Pd4BaP2 (P42/mnm, #136) was studied in r2SCAN meta-GGA, where its states at the Fermi level equals 0.48 per eV per atom. Within GGA-PBEsol, wurtzite GaAs (P63mc, #186) (remark: without LO-TO splitting) is found to have a highest zone-center phonon frequency of 263 cm-1. Experiment gives GaAs (P63mc) a highest zone-centre phonon of 267 cm⁻¹ (nanostructure, Raman scattering at room temperature). Within r²SCAN+rVV10, the ilmenite-type CaSnO3 (01-12)/Pr2O2S (01-11) interface is found to have a work of separation of 1.17 J/m², a shortest distance across of 2.09 Å and an interface dipole of -0.392 eV. Within r2SCAN meta-GGA, Ti5MoZn2 (I4/mmm) is found to have a resistivity times mean free path along worst axis of 24.4 ×10⁻¹⁶ Ω m² and a spin polarisation of current of 22 %. a CuAu3 (110)/CaMg2N2 (10-11) stack, fit 2 was studied in r²SCAN+rVV10 with HSE06 band edges (remark: this method failed a lab check: a barrier's change between two metals on one substrate), where its electron barrier equals 2.09 eV and its hole barrier equals 1.22 eV. Ti2VMo3 (Cmmm) was studied in r2SCAN meta-GGA, where its mean Bader basin volume (Ti) equals 10.3 Å³, its mean Bader basin volume (V) equals 11.1 Å³ and its mean Bader basin volume (Mo) equals 19.8 Å³. Within r2SCAN meta-GGA, YCuMnGe2 (I-4m2) is found to have a lowest optical phonon at the zone centre (negative if imaginary) of 93.50 cm⁻¹. Within r2SCAN meta-GGA, Zr2GeC MAX phase is found to have a formation energy of -0.90 eV/atom.